Calculated properties

| Compound | Space group | Case | Functional | Remark | V/N [Å³ per atom] | expt. |
|---|---|---|---|---|---|---|
| CaAl2O4 | P21/m | - | optB86b-vdW | - | 10.4 | CaAl2O4 (P21/c): volume = 12.76 Å³/atom (diffraction) |
| C₁₀H₆N₈ | P2₁/c, No. 14 | - | r2SCAN+rVV10 | - | 10.0 | volume = 10.29 Å³/atom (150 K, diffraction) |
| BaNb5O8 | P4/m | +0.75% biaxial strain in the (001) plane | r2SCAN | - | 13.1 | - |
| LaPt4GaAl2 | R-3m | - | r2SCAN | - | 17.8 | - |
| Y2FeAu | P4/mmm | -1.5% biaxial strain in the (001) plane | r2SCAN | doubtful | 21.6 | - |
| ordered Mg₀.₇₅Zn₀.₂₅Se₀.₂₅S₀.₅Te₀.₂₅ | Pmm2, No. 25 | Pmm2 ordering, 29% unlike pairs | PBEsol | - | 24.8 | - |
| YSnI | P4/nmm, No. 129 | - | r2SCAN | - | 31.3 | - |
| Sb₂OSSe | C2/m, No. 12 | - | rVV10 | - | 23.8 | - |
| MoPt₂ | Immm, No. 71 | uniaxial strain ε = -1% along [100] | MEAM (force field) | - | 14.8 | unstrained MoPt2 (Immm): volume = 14.77 Å³/atom (diffraction) |
| TlBi₂In₃S₉ | P2₁/m, No. 11 | - | r2SCAN | - | 24.6 | - |
| manganese(II) oxide (MnO) | C2/c, No. 15 | - | r2SCAN | - | 12.4 | MnO (Fm-3m): volume = 10.99 Å³/atom (diffraction) |
| VTe2 | R-3m | - | r2SCAN+rVV10 | - | 26.1 | VTe2 (C2/m): volume = 24.47 Å³/atom (diffraction) |